{"formula": "Ti2MoZn", "sg": "Fm-3m", "xc": "r2SCAN", "interband contribution to ε2 at 0.5 eV": 33, "interband contribution to ε2 at 0.75 eV": 24, "interband contribution to ε2 at 1 eV": 40, "interband contribution to ε2 at 1.25 eV": 59, "interband contribution to ε2 at 1.5 eV": 46, "interband contribution to ε2 at 2 eV": 20}
{"formula": "Ba3Al2As4", "sg": "Pnma", "case": "calculated at 300 K", "xc": "r2SCAN+rVV10", "κL,a [W/m-K]": 1.1, "b-axis lattice thermal conductivity [W/m-K]": 1.3, "lattice thermal conductivity κl in the c direction [W/m-K]": 1.2}
{"formula": "Sc2Rh3Ga", "sg": "P-3m1", "xc": "r2SCAN", "single-crystal elastic constant C11 [GPa]": 267, "single-crystal elastic constant C12 [GPa]": 119, "single-crystal elastic constant C13 [GPa]": 119, "single-crystal elastic constant C33 [GPa]": 267, "single-crystal elastic constant C44 [GPa]": 78.4, "single-crystal elastic constant C14 [GPa]": -5.4}
{"formula": "Rb2LiNp2S6", "sg": "C2/m", "xc": "r2SCAN+rVV10", "energy above the hull (EAH) [meV atom⁻¹]": 82, "cohesive energy of the solid [eV atom⁻¹]": 4.48, "ρ [g/cc]": 4.48, "formation enthalpy with spin-orbit coupling [eV atom⁻¹]": -1.622}
{"formula": "SiSeS", "sg": "P21/c", "case": "point defect P_Si", "xc": "HSE06", "(+/0) CTL above the VBM [eV]": 2.08, "donor ionization energy (+/0) [eV]": 1.62, "acceptor ionization energy (0/-) [eV]": 2.09, "(0/-) CTL below the CBM [eV]": 1.60}
{"formula": "ZrNi4Al8", "sg": "I4/mmm", "xc": "r2SCAN", "bulk modulus [GPa]": 147}
{"formula": "monoclinic TlGaS2", "sg": "C2/c", "xc": "r2SCAN+rVV10", "magnetic moment per atom [μB/atom]": 0.0}
{"formula": "MgIrAs", "sg": "P-62m", "xc": "r2SCAN", "ρ [g/cc]": 10.1}
{"formula": "Ta14NbRu", "sg": "Cmmm", "xc": "r2SCAN", "C_abs/V of a small sphere in water (400–700 nm) [μm²/μm³]": 15, "C_abs/V of a small sphere in water (700–1350 nm) [μm²/μm³]": 4.9}
{"formula": "LaRu2As2(001) surface", "sg": "I4/mmm", "case": "As termination above 2 Ru", "xc": "r2SCAN", "vacuum work function [eV]": 4.8}
{"formula": "Sc4MgRu3", "sg": "P4/mmm", "xc": "r2SCAN", "dNN(Sc–Ru) [Å]": 2.76, "dNN(Sc–Mg) [Å]": 2.91}
{"formula": "Y2PtAu", "sg": "Amm2", "xc": "PBEsol", "average DOS within approximately ±0.2 eV of the Fermi level [states/eV per atom]": 0.619, "average vF [10⁵ m/s]": 4.442, "Hill-averaged shear modulus GH [GPa]": 31.66, "Hill-averaged Young's modulus [GPa]": 86.13, "unscreened plasma energy averaged over polarisation directions [eV]": 4.161, "orientationally averaged ρλ figure of merit [10⁻¹⁶ Ω m²]": 15.69}
{"formula": "RbCeSnSe3", "sg": "P21/m", "xc": "r2SCAN+rVV10", "E_f [eV atom⁻¹]": -1.5}
{"formula": "Cs2SnBr4Cl2", "sg": "C2/m", "xc": "r2SCAN+rVV10 shifted to the HSE06 gap", "refractive index n for 589 nm light polarised at 35° to the c axis": 1.86, "refractive index at 589 nm in a direction 34° from the a axis": 1.91, "index of refraction along b at a wavelength of 589 nm": 1.95}
{"formula": "ordered Pb2CdO2Br0.5Cl1.5", "sg": "P1", "xc": "LDA", "CBM effective mass [m₀]": 0.45}
{"formula": "CaAs2Se4", "sg": "P21/c", "xc": "r2SCAN", "atomic volume [Å³/atom]": 28}
{"formula": "Ba2OsBiO6", "sg": "R-3", "case": "uniaxial [1-100] strain of -0.75%", "xc": "MACE-MPA-0 (machine-learned potential)", "remark": "not the ground state; doubtful: the cells may differ in a second way, such as a distortion that only some of them made, so their differences needn't come from the stated change", "atomic volume [Å³/atom]": 16}
{"formula": "ZrP2S6", "sg": "P42/m", "case": "S 2p3/2 core level", "xc": "HSE06", "core-electron binding energy (CEBE) measured from the VB top [eV]": 160.48}
{"formula": "CdSnGeAsP", "sg": "P1", "xc": "r2SCAN", "N(EF) [per eV per atom]": 0.036}
{"formula": "CsLuMnSe3", "sg": "Cmcm", "xc": "r2SCAN with spin–orbit coupling", "MAE per unit volume [MJ/m³]": 0.14, "magnetic anisotropy energy (MAE) [meV per magnetic atom]": 0.15}
{"formula": "Sr3Pt2O6", "sg": "C2/c", "case": "conduction-band electrons", "xc": "r2SCAN with spin–orbit coupling", "remark": "The electrons are so heavy that they may hop rather than move in bands, which the calculation assumes", "max. power factor/τ (T = 300 K) [×10¹⁰ W/(m K² s)]": 12, "max. power factor/τ (T = 600 K) [×10¹⁰ W/(m K² s)]": 14, "max. power factor/τ (T = 900 K) [×10¹⁰ W/(m K² s)]": 14}
{"formula": "Ba2NiIr", "sg": "R3m", "xc": "r2SCAN+rVV10", "electron count per formula unit in the interstitial region": 0.03}
{"formula": "BaTm2ZnO5", "sg": "Pnma", "expt.": "a = 12.258, b = 5.684, c = 7.01 Å (diffraction, on the paper's own axes)", "xc": "r2SCAN0", "lattice constant a [Å]": 12.112, "length of lattice vector b [Å]": 5.614, "cell length c [Å]": 6.941}
{"formula": "Ca2Au4ZnSi3", "sg": "P-4m2", "xc": "r2SCAN", "abs(CQ) for Zn [MHz]": 1.15, "highest nuclear quadrupole resonance frequency of zinc [MHz]": 0.346}
{"formula": "SrPbSiO4", "sg": "P212121", "xc": "r2SCAN", "remark": "signs depend on the cell's orientation", "second-harmonic generation coefficient d14 [pm/V]": -1.78}
{"formula": "Ba5AuAg4", "sg": "P4/mmm", "xc": "r2SCAN", "average DOS within approximately ±0.4 eV of the Fermi level [states/eV per atom]": 0.800}
{"formula": "Mg11Al6Ti6O32", "sg": "R-3m", "xc": "HSE06", "computed minimum direct energy gap [eV]": 4.97, "ρ [g/cc]": 3.60, "signed distance to the hull of all other phases (positive above) [meV atom⁻¹]": 50}
{"formula": "Ag3SbSe2S2", "sg": "C2", "case": "interstitial H", "xc": "r2SCAN+rVV10 with HSE06 band edges", "ZPL for capture of a valence-band hole (initial charge state 0) [eV]": 0.89, "lattice relaxation energy for hole capture by the 0 charge state [eV]": 0.42, "average vibrational quantum for hole capture by a center of charge 0 [meV]": 23, "classical barrier for nonradiative hole capture in charge state 0 [eV]": 0.13, "Eem (radiative h⁺ capture, initial charge 0) [eV]": 0.47, "spectral width of the emission at T = 300 K (h⁺ capture, initial q = 0) [eV]": 0.36}
{"formula": "Rb2NaHoCl6", "sg": "I4/m", "xc": "r2SCAN+rVV10", "CBM effective mass [m₀]": 2.40}
{"formula": "La3Pd8Ag", "sg": "R3m", "xc": "r2SCAN", "Pd–Pd nearest-neighbor distance [Å]": 2.70, "dNN(La–Pd) [Å]": 3.03, "dNN(Pd–Ag) [Å]": 3.05}
{"formula": "La5P4Se(010) surface", "sg": "Immm", "case": "La5P4Se termination above La5P4Se", "xc": "r2SCAN+rVV10", "vacuum work function [eV]": 3.0}
{"formula": "Al2STe2", "sg": "Imm2", "xc": "PBEsol", "bulk modulus [GPa]": 25}